[r2SCAN] tetragonal Fe4Ni3 [I4/mmm]: Fe–Ni nearest-neighbor distance = 2.40 Å
[r2SCAN] orthorhombic Ag5Ca3Ga6 [Immm]: unscreened Drude plasma energy = 4.42 eV, minimum Drude plasma frequency over polarization directions = 3.36 eV, energy of the lowest plasmon mode = 11.89 eV, plasmonic FOM (−Re ε/Im ε) at 633 nm = 0.68, opaque-surface solar absorptance α_sol = 30 %, T_lum (film thickness 10 nm) = 24 %
[r²SCAN+rVV10] monoclinic AgHgS2Tl [C2/m]: EFG Vzz (Tl) = 4.93 ×10²¹ V/m², EFG asymmetry parameter η at the Tl site = 0.59, EFG Vzz (Ag) = 20.0 ×10²¹ V/m², EFG asymmetry parameter η at the Ag site = 0.24
[r²SCAN with HSE06 band edges] perovskite YGaO3 [Pnma], Mg on Y's site: ZPL energy for electron capture by the 0 charge state = 4.76 eV, lattice reorganization energy λ (e⁻ capture, initial q = 0) = 1.36 eV, average phonon energy for electron capture in charge state 0 = 51 meV, lower bound on the Huang–Rhys factor S for electron capture in charge state 0 = 26.4, classical barrier for electron capture by multiphonon emission at a center of charge 0 = 2.13 eV, Eem (radiative e⁻ capture, initial charge 0) = 3.40 eV
[HSE06] monoclinic ordered Sc0.5Ga0.5N [Cm], +1% uniaxial strain along [010]: lowest optical-branch frequency at the BZ center (negative for an imaginary mode) = 137.4 cm^-1
[r²SCAN+rVV10 with HSE06 band edges] wurtzite CdTe [P63mc], F on Te's site, in the growth that favours it most: defect formation energy at mid-gap = 1.38 eV
[r²SCAN+rVV10] orthorhombic C4H7AgN2O3 [C2221]: modulus of rigidity (G) = 12.6 GPa, Young's modulus = 33.4 GPa, transverse contraction ratio = 0.33, mass density = 2.63 g/cc, inverse volume compressibility = 28.2 GPa, universal anisotropy index A^U = 2.6
[r2SCAN] rhombohedral LaSn6Sr [R-3m]: Sn–Sn nearest-neighbor distance = 3.05 Å, La–Sn nearest-neighbor distance = 3.44 Å, Sr–Sn nearest-neighbor distance = 3.45 Å
[r²SCAN+rVV10] monoclinic C7H6N2O3 [P21/c]: ΔHf = -0.08 eV per atom
[r²SCAN+U] MgMn4Si8O22 [P1]: band gap pressure coefficient = -38.8 meV/GPa, calculated change in band gap per unit volumetric strain = 2.94 eV, calculated volume deformation potential of the minimum direct band gap = 2.89 eV, log-log slope of magnetic moment versus volume = 0.09, inverse volume compressibility = 75.7 GPa
[HSE06] trigonal Cl6LiThTl [P-31c]: calculated band gap = 5.21 eV
[r2SCAN] hexagonal Co4InSc [P63mc]: volume = 13.8 Å^3/atom
[r2SCAN] Sr3Pd2Ag4 [C2/m]: hyperbolic bandwidth = 0.00 eV, avg. Im ε_inter for λ from 800 to 2500 nm = 9.3
[r²SCAN+rVV10] triclinic C17H12FN3OS2 [P-1]: conduction-band density-of-states effective mass = 11 m0, effective density of states for electrons at T = 300 K = 8.6e+20 cm^-3, energy of the next conduction band above the lowest one = 0.08 eV, hole mass = 10 m0, hole DOS mass mdh = 10 m0, effective density of states in the valence band at 300 K = 8.2e+20 cm^-3
[HSE06] MoNbS2Se2, phosphorus atom occupying a sulfur lattice site (P_{S}) (next to 1 Mo and 2 Nb) in a sheet, 1 in 12: near-Fermi-level density of states (DOS, window half-width ≈ 0.4 eV) = 0.297 states/eV per atom
[r²SCAN, with a whole hole] monoclinic Cl5NSc4 [C2/m]: full-core-hole (FCH) N 1s photoabsorption cross section at the lowest-energy peak = 1.992 Mb, photon energy of the first N K-edge NEXAFS peak (FCH) = 398.57 eV, first inflection point of the N K-edge with a full core hole = 398.1 eV, position of the nitrogen K-edge absorption maximum in the full core-hole (FCH) approximation = 400.7 eV
[DD-r²SCANH with spin-orbit coupling] monoclinic HfO6Si2 [C2/c]: smallest vertical gap relative to the band gap Eg, both from DD-r2SCANH = 0.03 eV
[r2SCAN] tetragonal Al4Au3GaY2 [P-4m2]: root mean square electron velocity on the Fermi surface = 0.76 ×10⁶ m/s, ħω_ln = 12 meV, root-mean-square phonon energy ħω_2 weighted by electron–phonon coupling = 18 meV, electron-phonon coupling constant λ times mean square phonon energy = 140 meV², phonon energy at which the cumulative electron-phonon coupling λ(ω) reaches half its total = 12 meV, maximum phonon energy = 45 meV
[r2SCAN] Ti3Zn2N [P4132] (remark: metallic, and in good metals electrons carry most of the heat): K/μ = 1.46, compressional wave velocity = 7.03 km s⁻¹, transverse acoustic velocity = 4.21 km s⁻¹, average elastic wave velocity vm = 4.65 km s⁻¹, θD = 586 K, lower limit of lattice thermal conductivity = 1.5 W/(m K)
[r2SCAN] triclinic copper tungstate: number of 3d electrons per copper atom in filled states = 9.2, barycentre of the filled part of the Cu 3d band referenced to the valence band edge Ev = -2.00 eV, number of 5d electrons per tungsten atom in filled states = 3.1, barycentre of the filled part of the W 5d band referenced to the valence band edge Ev = -4.91 eV, number of 2p electrons per oxygen atom in filled states = 4.9, barycentre of the filled part of the O 2p band referenced to the valence band edge Ev = -3.48 eV
[r²SCAN+rVV10] monoclinic Br6Cs2MgTl2 [C2/m]: conduction-band density-of-states effective mass = 1.2 m0, effective density of states for electrons at T = 300 K = 3.3e+19 cm^-3, energy of the next conduction band above the lowest one = 0.78 eV, hole mass = 1.4 m0, hole DOS mass mdh = 2.1 m0, effective density of states in the valence band at 300 K = 7.8e+19 cm^-3
[r²SCAN+rVV10] Sr2ZnBiN [P21/m], at 600 K: κph ∥ a = 1.1 W/(m K), lattice thermal conductivity along the b axis = 1.4 W/(m K), lattice thermal conductivity along the c axis = 0.81 W/(m K)
[BLYP] NaLi2TaO4 [C2/m] (remark: doubtful): effective mass of electrons = 1.13 m0
[PBEsol] orthorhombic BaCa2Sn [Cmcm]: volume = 38.2 Å^3/atom
[r2SCAN] monoclinic Nb2Pd6Ru [C2/m]: unscreened plasma frequency = 3.34 eV, r.m.s. Fermi speed = 2.91 ×10⁵ m/s, product of resistivity and mean free path = 14.2 ×10⁻¹⁶ Ω m², minimum plasma frequency = 3.08 eV, maximum plasma frequency = 3.55 eV, electrical resistivity times electron mean free path (ρ·λ) for transport along the best axis = 12.6 ×10⁻¹⁶ Ω m²
[r2SCAN] tetragonal Hf5In2Mo [I4/mmm]: ΔHf = -0.14 eV per atom
[r²SCAN+rVV10] monoclinic Cs3NaNp2Te6 [C2/m]: separation of the two highest valence bands in the VBM spin channel = 0.00 eV
[TASK] hexagonal zinc sulfide, +1.2% shear strain between [1-100] and [11-20]: hole effective mass (harmonic mean over directions) = 0.504 m0; vs experiment: unstrained ZnS (P63mc): hole mass = 1.4 m_e (along c, top)
[HSE06 + SOC] monoclinic sodium silicide [C2/c]: Seebeck coefficient S of the undoped material at 900 K = -318 uV/K
[r2SCAN] trigonal Ga2Ni3PtY2 [P3m1]: lightness (L*) = 77, CIELAB red-green coordinate a* = 6, b* value = 2, CIE 1976 a,b chroma = 6
[r2SCAN] tetragonal Mg3Pd12Sn [P4/mmm]: number of 4d electrons per palladium atom in filled states = 9.4, centroid of the occupied Pd 4d PDOS (EF = 0) = -2.58 eV, number of 5s electrons per tin atom in filled states = 1.4, centroid of the occupied Sn 5s PDOS (EF = 0) = -7.49 eV, number of 5p electrons per tin atom in filled states = 2.4, centroid of the occupied Sn 5p PDOS (EF = 0) = -4.24 eV
[r2SCAN] Ca3NbO6 [P21/c]: log-log slope of magnetic moment versus volume = 0.24, inverse volume compressibility = 117 GPa